First-principles data

* 1T-TiS2 (space group P-3m1), +1% uniaxial strain along [0001]: sX-LDA theoretical VBM–CBM gap 0.41 eV [observed: unstrained TiS2 (P-3m1): band gap = 0.2 eV (approximate, degenerate semiconductor)]
* Mn3ZnC (space group Pm-3m): r2SCAN site-projected magnetic moment of Mn 3.05 μ_B, site-projected magnetic moment of Zn -0.19 μ_B, site-projected magnetic moment of C -0.24 μ_B [observed: ordered moment = 1.3 μB (powder, for Mn, 295 K, neutron diffraction)]
* Zn₄STe₃ (space group No. 38): HSE06 ΔE_f -0.65 eV atom⁻¹
* Cd₅S₂SeTe₂ (space group No. 119): DSH theoretical VBM–CBM gap 1.63 eV
* Ca₆Br₅Cl₇ (space group No. 38): r2SCAN+rVV10 ΔE_f -2.58 eV atom⁻¹
* Nb₃S₂ (space group No. 139): optB86b-vdW mean atomic volume 17.1 A^3/atom
* ZnFeSnO₄ (space group No. 91): r2SCAN+U E above hull 19 meV/atom, mass per unit volume 6.07 g/cm3, heat of formation with spin-orbit effects included -1.722 eV atom⁻¹
* 1L PtSe₂ contacted by TaN(100): r2SCAN+rVV10 (remark: the sheet didn't stay whole) interface distance d 2.59 Å, WF of the contact 3.14 eV, change in E_vac after adding the 2D layer 1.70 eV
* MgCu2 (space group P63/mmc): r2SCAN EFG tensor eigenvalue V_zz for Mg -0.41 ×10²¹ V/m², Mg-site field-gradient asymmetry parameter 0.00, magnitude of the Mg quadrupole coupling constant 1.97 MHz, Mg NQR frequency ν_NQR (highest line) 0.590 MHz
* InAlWO₆ (space group No. 163), -2.4% (112̄0) biaxial strain: r2SCAN mean atomic volume 10.7 A^3/atom
* CrFe₂Ir (space group No. 139): r2SCAN compression modulus 176 GPa
* SrIrPd₂Al₄ (space group No. 166): r2SCAN mean atomic volume 18.8 A^3/atom
* Pb₂GeSi₅ (space group No. 156): PBEsol (remark: metallic, and in good metals electrons carry most of the heat; the lattice part leaves out scattering by electrons, so may be too high) lowest zone-center optical phonon frequency (negative if imaginary) 29.74 cm^-1, average κ_L at 300 K 11.14 W/(m·K), lattice thermal conductivity κ_⊥ (normal to c) at 300 K 14.13 W/(m·K), phonon thermal conductivity along the c-axis at 300 K 5.158 W/(m·K), average lattice thermal conductivity of the isotopically pure crystal at 300 K 11.62 W/(m·K)
* FePS (space group No. 14): r2SCAN C11 385 GPa, C12 54.1 GPa, C13 59.7 GPa, C22 441 GPa, C23 43.4 GPa, C33 397 GPa
* PtIr₂Te₆ (space group No. 12): r2SCAN+rVV10 reflectance (λ = 450 nm) 54 %, reflectance (λ = 550 nm) 49 %, reflectance (λ = 633 nm) 47 %, reflectance (λ = 650 nm) 47 %
* aluminum monoselenide (space group No. 160): r2SCAN+rVV10 shifted to the HSE06 gap n_∞ 2.50, ε_inf 6.26, index of refraction at 589 nm 2.69, birefringence in the long-wavelength limit 0.127, double refraction for 589 nm light 0.157, photon energy hν at the 1 per micron onset of direct absorption 3.07 eV
* double perovskite Sr₂ZnMoO₆ (space group No. 87), V_Mo, in the growth limit that most favours this defect: r2SCAN with HSE06 band edges formation energy (charge -4, Fermi level at VBM) 15.46 eV, formation energy (charge -5, Fermi level at VBM) 17.58 eV, formation energy (charge -6, Fermi level at VBM) 19.80 eV
* NaCuZrS3 (space group Cmcm), Nb on Zr's site: r2SCAN with HSE06 band edges zero-phonon line for hole capture in charge state 0 0.80 eV, d_FC (hole capture, initial charge state 0) 0.36 eV, mean energy of the phonons coupled to hole capture by a centre of charge 0 27 meV, lower bound on the Huang–Rhys factor S for hole capture in charge state 0 13.1, classical hole capture barrier from the configuration coordinate diagram (initial charge 0) 0.14 eV, PL peak position for radiative hole capture by the 0 charge state 0.44 eV
* Ti₂Co (space group No. 63): r2SCAN interband contribution to ε_2 at 0.5 eV 65, interband contribution to ε_2 at 0.75 eV 37, interband contribution to ε_2 at 1 eV 36, interband contribution to ε_2 at 1.25 eV 31, interband contribution to ε_2 at 1.5 eV 29, interband contribution to ε_2 at 2 eV 22
* Y6SbP2Te3 (space group C2/m): r2SCAN+rVV10 N(E_F) 0.29 per eV per atom
* La₈RuGa₂ (space group No. 12): r2SCAN magnitude of the Ga quadrupole coupling constant 15.4 MHz, Ga NQR frequency ν_NQR (highest line) 8.11 MHz
* ZrAsO₄ (space group No. 8): r2SCAN C46 -11.0 GPa
* amorphous Hf50Ti32La18 oxide: r2SCAN+rVV10 (remark: a learned potential made the glass) mass density ρ_m 7.217 g/cm3, modulus of elasticity 128.732 GPa, average coordination number of the cations 6.299, mean bond distance 2.142 Å, per-atom formation energy -3.626 eV atom⁻¹
* amorphous tantalum silicon hafnium oxide (Ta₀.₅₂Si₀.₂₈Hf₀.₂O₂.₂₆): r2SCAN+rVV10 (remark: a learned potential made the glass; this method failed its lab check; its conductivities tend to be low) k_AF (T = 100 K) 0.335 W/(m·K), k_AF (T = 150 K) 0.440 W/(m·K), k_AF (T = 200 K) 0.516 W/(m·K), k_AF (T = 250 K) 0.574 W/(m·K), k_AF (T = 400 K) 0.680 W/(m·K), k_AF (T = 500 K) 0.718 W/(m·K)
* Zr₃Sn₂Se₈ (space group No. 12), vanadium-on-zirconium substitution, 4h site at (0, 0.26, 0.5): r2SCAN+rVV10 with HSE06 band edges (remark: further charges may be stable) zero-phonon line for hole capture in charge state -2 0.50 eV, d_FC (hole capture, initial charge state -2) 0.23 eV, mean energy of the phonons coupled to hole capture by a centre of charge -2 18 meV, lower bound on the Huang–Rhys factor S for hole capture in charge state -2 12.6, classical hole capture barrier from the configuration coordinate diagram (initial charge -2) 0.08 eV, PL peak position for radiative hole capture by the -2 charge state 0.27 eV
* Ba2P2Se6 (space group P21/c): r2SCAN+rVV10 Ba 5p PDOS per atom integrated over occupied states 6.0, occupied Ba 5p band center relative to the valence band maximum -12.17 eV, P 3p PDOS per atom integrated over occupied states 3.0, Se 4p PDOS per atom integrated over occupied states 4.7, occupied Se 4p band center relative to the valence band maximum -1.77 eV
* LaCuOS(102) on a BeTe(110) substrate: r2SCAN+rVV10 with HSE06 band edges hole barrier from LaCuOS into BeTe -0.35 eV, electron barrier from BeTe into LaCuOS 0.12 eV
* Sr4AlRuO8 (space group Cmmm), at 600 K: r2SCAN phonon frequency below which 50% of the heat is carried for a grain size of 100 nm 85 cm^-1, phonon frequency below which 90% of the heat is carried for a grain size of 100 nm 393 cm^-1
* SrCa₂Au₃ (space group No. 123), (101) surface, 10.3 Å thick layer: HSE06 theoretical VBM–CBM gap 0.00 eV
* Al₂Ga₂SnO₈ (space group No. 12): evGW0@r2SCAN theoretical direct gap E_g,dir 5.617 eV
* NbMoB4 (space group P6/mmm), 2 + 2 superlattice: mTASK theoretical VBM–CBM gap 0.00 eV
* VMnSi (space group No. 189): r2SCAN average on-site plus induced spin moment μ_s per V 0.44 μ_B, average on-site plus induced spin moment μ_s per Mn 2.5 μ_B